DFT (PBEsol) run on Gd4SnPTe2 in P2/m finished: density of states within about 0.2 eV of the Fermi level = 0.861 states/eV per atom, spin polarisation near the Fermi level = -60.84 %, largest spin moment on one atom = 6.905 μB
r2SCAN+U run on copper cobalt fluoride (Cu3CoF8) in P1 finished: bulk modulus = 46 GPa
r2SCAN+SOC run on Ba2Ag2AsP in P-6m2 (remark: The undoped crystal's own electrons and holes change the coefficient by 10 μV/K or more up to 10¹⁸ per cm³ at 600 K and up to 10¹⁹ at 900 K, and the second set's often at heavier doping and lower temperature too. Those values hang on the gap, and on giving electrons and holes the same relaxation time. r2SCAN usually makes a gap too narrow. HSE06 gives these bands a gap of 0.74 eV) finished: undoped conductivity over relaxation time (300 K) = 0.00038 ×10¹⁸ per Ω m s, undoped conductivity over relaxation time (600 K) = 0.099 ×10¹⁸ per Ω m s, undoped conductivity over relaxation time (900 K) = 0.84 ×10¹⁸ per Ω m s
DFT (r2SCAN) run on gold gallium germanide (Au14GaGe) in Amm2 finished: quadrupole coupling size (Ge) = 8.32 MHz, highest NQR line (Ge) = 1.38 MHz
hybrid DFT (HSE06) run on aluminum niobium telluride (AlNb4Te8) in R3m finished: calculated band gap = 0.72 eV
r2SCAN+U run on Gd5V2O12 in C2 finished: rms displacement at 298 K (O, a) = 0.075 Å, rms displacement at 298 K (O, b) = 0.076 Å, rms displacement at 298 K (O, c) = 0.079 Å
hybrid DFT (HSE06) run on Sn3STe2 in Cm finished: volume = 30.1 Å³/atom
DFT (r2SCAN) run on Fe2NbAl intermetallic in P4/mmm finished: permittivity at 633 nm (ε1) = 3.1, permittivity at 633 nm (ε2) = 28
RPBE run on nickel nitride (Ni4N) in Pm-3m, (211) face finished: surface energy = 1.46 J/m2
DFT (r2SCAN) run on cobalt ruthenium indium carbide (Co2RuInC) in P4/mmm finished: states at the Fermi level per eV per atom of its element (Co 3d) = 0.53, states at the Fermi level per eV per atom of its element (Ru 4d) = 0.48, states at the Fermi level per eV per atom of its element (In 5s) = 0.012, states at the Fermi level per eV per atom of its element (In 5p) = 0.067, states at the Fermi level per eV per atom of its element (C 2p) = 0.13
DFT (r2SCAN) run on rubidium americium oxide (RbAmO2) in P6_3/mmc finished: interband ε2 (3 eV) = 1.3, interband ε2 (5 eV) = 1.6
r2SCAN+rVV10 run on SrPaBr6 in C2/c finished: other spins edge below the valence band top = 2.32 eV, other spins edge above the conduction band bottom = 0.41 eV
r2SCAN+rVV10 run on hexagonal Pd2Ge in P-62m finished: lattice constant a = 6.649 Å, lattice constant c = 3.494 Å; vs observed: a = 6.712, c = 3.408 Å (Fe2P type)
r2SCAN+rVV10 run on NbW3 intermetallic in Fm-3m finished: volume = 16.2 Å³/atom
r2SCAN+rVV10 run on ruthenium zirconium germanide (Ru2ZrGe) in Fm-3m, temperature: 300, grain: 20 finished: lattice thermal conductivity in its best direction at 300 K by the Boltzmann equation in r2SCAN = 20.05 W/(m K), mean lattice thermal conductivity with one isotope of each element at 300 K by the Boltzmann equation in r2SCAN = 25.44 W/(m K), share of the heat-carrying phonons' scattering that is by four-phonon collisions at 300 K by the Boltzmann equation in r2SCAN = 10.7 %, free path beyond which half of the heat is carried at 300 K by the Boltzmann equation in r2SCAN = 24.7 nm, lattice thermal conductivity along a at 300 K by the Boltzmann equation in r2SCAN = 20.05 W/(m K), lattice thermal conductivity along b at 300 K by the Boltzmann equation in r2SCAN = 20.05 W/(m K)
DFT (r2SCAN) run on ScMnGa2 intermetallic in Cmcm finished: mean Bader charge (Sc) = 1.51 e, mean Bader charge (Mn) = 0.03 e, mean Bader charge (Ga) = -0.77 e
DFT (r2SCAN) run on silver indium selenide (AgInSe2) in R3m finished: volume = 28.3 Å³/atom; vs observed: AgInSe2 (I-42d): volume 27.00 Å³/atom (diffraction)
DFT (r2SCAN) run on KTlHgS2 in P2/c finished: r2SCAN gap without the coupling = 1.73 eV
r2SCAN+rVV10 run on SrTe2 in C2/c finished: mean Bader charge (Sr) = 1.49 e, mean Bader charge (Te) = -0.74 e
RPBE run on K2Ca(CO3)2 in R-3m finished: energy of formation = -1.90 eV/atom
hybrid DFT (HSE06) run on indium tungsten selenide (InW4Se8) in F-43m finished: sizes of the largest moments within atomic spheres (W) = 0.18 μB
DFT (r2SCAN) run on Mg5Ga intermetallic in Cmmm finished: nearest neighbours (Mg–Ga) = 3.03 Å, nearest neighbours (Mg–Mg) = 3.03 Å
DFT (r2SCAN) run on Zn(HSeO3)2 in P2_1/c finished: electrons per atom (filled shells, Zn 3d) = 9.9, band centre from the valence band top (filled shells, Zn 3d) = -3.84 eV, electrons per atom (filled shells, H 1s) = 0.4, band centre from the valence band top (filled shells, H 1s) = -6.63 eV, electrons per atom (filled shells, Se 4p) = 2.1, band centre from the valence band top (filled shells, Se 4p) = -4.61 eV
DFT (r2SCAN) run on LiTlGeF6 in P312 finished: energy above hull = 17 meV/atom, cohesive energy = 4.12 eV/atom, density = 4.78 g/cm³, formation energy with spin-orbit coupling = -2.674 eV/atom
r2SCAN+SOC run on zirconium sulfide (ZrS3) in Cmcm, p-type transport (remark: The undoped crystal's own electrons and holes change the coefficient by 10 μV/K or more up to 10¹⁸ per cm³ at 900 K, and the second set's often at heavier doping and lower temperature too. Those values hang on the gap, and on giving electrons and holes the same relaxation time. r2SCAN usually makes a gap too narrow. HSE06 gives these bands a gap of 1.82 eV) finished: highest power factor over relaxation time (300 K) = 7.9 ×10¹⁰ W/(m K² s), highest power factor over relaxation time (600 K) = 25 ×10¹⁰ W/(m K² s), highest power factor over relaxation time (900 K) = 41 ×10¹⁰ W/(m K² s)
DFT (r2SCAN) run on Cs3(B12H12)At in R-3m finished: volume = 14.6 Å³/atom
hybrid DFT (HSE06) run on amorphous Zr–Al–O (18.2 at.% Zr, 18.2 at.% Al and 63.6 at.% O), Pt_Al, ⟨…⟩ over sites (remark: this method missed its lab check; a learned potential made the glass) finished: vertical level above valence band (charge +1 to 0) = 4.01 eV, vertical level below conduction band (charge +1 to 0) = 1.26 eV, vertical level above valence band (charge 0 to +1) = 0.61 eV, vertical level below conduction band (charge 0 to +1) = 4.66 eV, vertical level above valence band (charge 0 to -1) = 4.03 eV, vertical level below conduction band (charge 0 to -1) = 1.24 eV
DFT (r2SCAN) run on barium arsenide (BaAs3) in C2/m, +2% strain applied along the [001] axis finished: volume = 28.3 Å³/atom
DFT (r2SCAN) run on low-cristobalite AlPO4 finished: shear modulus = 30.8 GPa, Young's modulus = 50.4 GPa, Poisson ratio = -0.18, density = 2.29 g/cm³, hydrostatic bulk modulus = 12.1 GPa, universal anisotropy index = 1.4; vs observed: density 2.28 g/cm³ (orthorhombic (pseudotetragonal), calculated from X-ray cell); AlPO4 (phase not stated): bulk modulus 36 GPa; AlPO4 (α-quartz type, P3121): shear modulus 33.02 GPa (298 K, Hill average from single-crystal constants, ultrasonic pulse), Poisson's ratio 0.09 (298 K, Hill average from single-crystal constants, ultrasonic pulse)
DFT (r2SCAN) run on L12 CrPd3 in Pm-3m finished: log moment slope with log volume = 0.55, hydrostatic bulk modulus = 169 GPa
PET-MAD-S 1.6 (machine-learned potential) run on Ag2AlGaSe2Te2 in C2 finished: bulk modulus = 47 GPa
r2SCAN with HSE06 band edges run on rubidium terbium yttrium oxide (Rb2TbYO4) in P-3m1, V_O, 2d site at (1/3, 2/3, 0.59) (remark: further charges may be stable) finished: unpaired electrons (charge +2) = 0.00, unpaired electrons (charge +1) = 1, unpaired electrons (charge 0) = 0.00